DFT results

LDA gives calcite-type FeBO<sub>3</sub> a volume per atom of 7.5 Å^3/atom. In experiments on it, the volume is 8.95 Å³/atom (diffraction).
BEEF-vdW predicts that CsAuZrF<sub>6</sub> (space group No. 5) (remark: doubtful: it relaxed to a cell whose proportions differ from the given one's by over 8%) has a volume per atom of 23.3 Å^3/atom.
PBEsol gives ScSb (space group P4/mmm) a volume per atom of 22.5 Å^3/atom. As measured, ScSb (Fm-3m) has a volume of 25.14 Å³/atom (diffraction).
r²SCAN gives Cu<sub>2</sub>O (space group No. 224) (+0.75% [111] uniaxial strain) a volume per atom of 12.8 Å^3/atom. Experiment gives unstrained Cu2O (Pn-3m) a volume of 12.97 Å³/atom (diffraction).
r2SCAN+rVV10 predicts that LaPS4 (space group P21/m) has a volume per atom of 25.1 Å^3/atom.
r2SCAN+U gives LiUBr<sub>5</sub> (space group No. 15) a volume per atom of 36.8 Å^3/atom.
r2SCAN+rVV10 predicts that TiWS2Te2 (space group P-6m2) has a volume per atom of 22.3 Å^3/atom.
MACE-MPA-0 (machine-learned potential) predicts that AuSn<sub>2</sub>Sb<sub>3</sub> (space group No. 8) has a volume per atom of 34.3 Å^3/atom.